Computed values

When hexagonal sodium niobium oxide (NaNbO$_{2}$) [No. 194] is calculated with r2SCAN+rVV10, the volume is 10.8 Å³ per atom. Experiment gives NaNbO2 (P63/mmc) a volume of 11.01 Å³/atom (diffraction).
We ran GGA-PBEsol on cubic PtRuAgAl intermetallic [No. 216] and found that its transverse speed of sound in a polycrystal is 2.132 km/s and its elastic Debye temperature is 293.1 K.
When GaP, doped with 10^19.3 cm⁻³ Be, grown at 1000 °C with anion share 0.5 is calculated with VASP (PBEsol with hybrid band edges), the log10 of the holes per cm³ is 19.23, the acceptor level is 0.0392 eV, the log10 of the solubility per cm³ is 19.92 and the supersaturation is -0.150 eV.
When an ultrathin sheet of hexagonal zinc indium sulfide (Zn$_{2}$In$_{2}$S$_{5}$) [No. 186] (1 ML) is calculated with PBE+D3(BJ), the cleavage energy is 0.83 J/m².
When cubic CeNi$_{4}$Cd intermetallic [No. 216] is calculated with r²SCAN (remark: the magnetic order is undecided), the largest atomic moment is 0.06 μB, the magnetisation is 0.01 T, the size of the spin polarisation at Fermi level is 8 % and the lead of parallel spins over the best other order is 0.0 meV per magnetic atom.
We ran r²SCAN on monoclinic FeGe$_{3}$O$_{7}$(OH) [No. 6] and found that its volume is 9.0 Å³ per atom.
When K4CdP2 [R-3m] is calculated with r2SCAN+rVV10, the static dielectric constant is 7.6.
When rhombohedral BiAlO$_{3}$ (element: Bi) is calculated with PBEsol, harmonic, the lowest optical phonon at Γ (negative if imaginary) by PBEsol is 81 cm⁻¹, the highest phonon at Γ without the LO shift by PBEsol is 718 cm⁻¹, the lowest phonon among the waves that double the cell (negative if imaginary) by PBEsol is 56 cm⁻¹, the most imaginary phonon (negative, or 0 if there is none) by PBEsol is 0 cm⁻¹, the top of the phonon spectrum by PBEsol is 718 cm⁻¹ and the mean phonon frequency by PBEsol is 349 cm⁻¹.